β-lithium gallate
functional: r2SCAN+D4
atomic volume: 10.6 Å3/atom
experimental value: volume 10.75 Å³/atom (diffraction)

(110)-oriented CsCu<sub>2</sub>Br<sub>3</sub> surface in Cmcm, no. 63, outermost layer Br, subsurface Cs, from the bulk band edges
functional: r2SCAN+rVV10
CBM depth below vacuum: 2.44 eV

PtCu2Zn in I-4m2
functional: r2SCAN meta-GGA
mean net atomic charge of Pt from Bader analysis: -0.86 e
mean net atomic charge of Cu from Bader analysis: 0.18 e
mean net atomic charge of Zn from Bader analysis: 0.50 e

TlBeMnTe3 in Cmcm
functional: r2SCAN+rVV10
maximum ρλ over the transport axes: 65.1 ×10⁻¹⁶ Ω m²
transport spin polarization P<sub>t</sub>: 97 %